First-principles data

Mn2HgCd intermetallic [P4/mmm, #123]; r2SCAN, harmonic; r2SCAN ratio of the top to the bottom of the first phonon gap (1 if gapless): 1.24; zero-point vibrational energy (ZPVE) from the r2SCAN meta-GGA: 21.6 meV/atom; vibrational contribution to the entropy at 298 K using the r²SCAN functional: 171.2 J/(mol K)
a-Ni0.62Zr0.25Si0.13; r²SCAN (remark: a learned potential made the glass); vibrational entropy at 300 K: 3.74 k_B per atom; E_ZPE: 35.6 meV/atom
Mg6PdAu3 [P21/m]; r²SCAN; energy above hull (E_hull): 43 meV/atom; cohesion energy: 3.00 eV/atom; density of states at the Fermi level: 0.28 per eV per atom; band-structure Sommerfeld coefficient γ_band: 6.7 mJ/(mol K²); theoretical density: 7.87 g/cm^3; spin-orbit-corrected formation energy per atom: -0.549 eV/atom
hexagonal CoNiP [P-62m, #189]; PBEsol+DMFT; γ_el: 6.984 mJ/(mol K²)
indium gallium aluminum antimonide (In3GaAl2Sb6) [Pmm2, #25]; GGA-PBEsol; lowest optical-branch frequency at the BZ center (negative for an imaginary mode): 35.23 cm^-1; mean coefficient of linear thermal expansion at T = 300 K: 4.431 ppm/K; Gruneisen gamma at 300 K: 0.512; isobaric heat capacity at 300 K: 284.8 J/(mol K); absolute entropy at 298.15 K: 481.9 J/(mol K)
NiAu4Ag intermetallic [P4/mmm, #123]; PBEsol+DMFT; γ_el: 9.660 mJ/(mol K²)
VW3CN3 [Amm2, #38]; PBEsol+DMFT; γ_el: 8.640 mJ/(mol K²)
CoNi2Ga intermetallic [P4/mmm, #123]; PBEsol+DMFT; γ_el: 45.84 mJ/(mol K²)
wurtz-stannite Ag2CdGeS4; r²SCAN; C_V,m at 50 K: 72.0 J/(mol K); C_V,m at 100 K: 120.0 J/(mol K); C_V,m at 200 K: 167.2 J/(mol K); C_V,m at 298 K: 183.2 J/(mol K); C_V,m at 600 K: 195.2 J/(mol K); C_V,m at 1000 K: 197.6 J/(mol K)
Ta2Se [P4/nmm]; Eliashberg theory (on r2SCAN's linear response, with PBEsol's spin-orbit correction); r2SCAN electronic specific heat coefficient γ, including any spin-orbit correction: 10.42 mJ/(mol K²); superconducting transition temperature from anisotropic Eliashberg theory in r2SCAN, including any correction for spin-orbit coupling: 7.0 K; EPC constant λ: 0.89; superconducting critical temperature T_c from the isotropic Eliashberg equations: 6.4 K; spread of the SC gap Δ(k) over the FS (r2SCAN, incl. any SOC correction): 41 %; clean-limit λ_L (r2SCAN, SOC-corrected where applicable): 127 nm; vs measured: Sommerfeld coefficient 12.39 mJ/(mol K²) (from the low-temperature heat capacity, on a polycrystal), electron–phonon coupling constant 0.61 (layered tetragonal, tP6, ceramic, by McMillan's formula, heat capacity with McMillan equation), superconducting temperature 3.8 K (by susceptibility, resistivity and heat capacity, on a polycrystal)
Ca2SiSe4 [Ama2, #40]; r2SCAN+rVV10; C_V,m at 50 K: 59.5 J/(mol K); C_V,m at 100 K: 112.0 J/(mol K); C_V,m at 200 K: 149.1 J/(mol K); C_V,m at 298 K: 161.7 J/(mol K); C_V,m at 600 K: 170.8 J/(mol K); C_V,m at 1000 K: 173.6 J/(mol K)
PdAu6 [P4/mmm]; r²SCAN; energy above hull (E_hull): 51 meV/atom; cohesion energy: 3.52 eV/atom; density of states at the Fermi level: 0.28 per eV per atom; band-structure Sommerfeld coefficient γ_band: 4.62 mJ/(mol K²); theoretical density: 16.56 g/cm^3; spin-orbit-corrected formation energy per atom: -0.007 eV/atom
Hf9TiIn2 intermetallic [P4/mmm, #123]; r²SCAN; energy above hull (E_hull): 28 meV/atom; cohesion energy: 5.66 eV/atom; density of states at the Fermi level: 0.88 per eV per atom; band-structure Sommerfeld coefficient γ_band: 24.8 mJ/(mol K²); theoretical density: 12.15 g/cm^3; spin-orbit-corrected formation energy per atom: -0.097 eV/atom
cadmium tin selenide (CdSnSe2) [P4/mmm, #123]; r²SCAN; mean coefficient of linear thermal expansion at T = 300 K: 21.85 ppm/K; Gruneisen gamma at 300 K: 2.413; isobaric heat capacity at 300 K: 102.92 J/(mol K); absolute entropy at 298.15 K: 183.56 J/(mol K)
hafnium titanium carbide (Hf3TiC4) [Cmce, #64]; PBEsol+DMFT; γ_el: 4.640 mJ/(mol K²)
Zr5Sb3N [P63/mcm]; r²SCAN; energy above hull (E_hull): 30 meV/atom; cohesion energy: 5.59 eV/atom; density of states at the Fermi level: 0.63 per eV per atom; band-structure Sommerfeld coefficient γ_band: 13.50 mJ/(mol K²); theoretical density: 7.82 g/cm^3; spin-orbit-corrected formation energy per atom: -1.048 eV/atom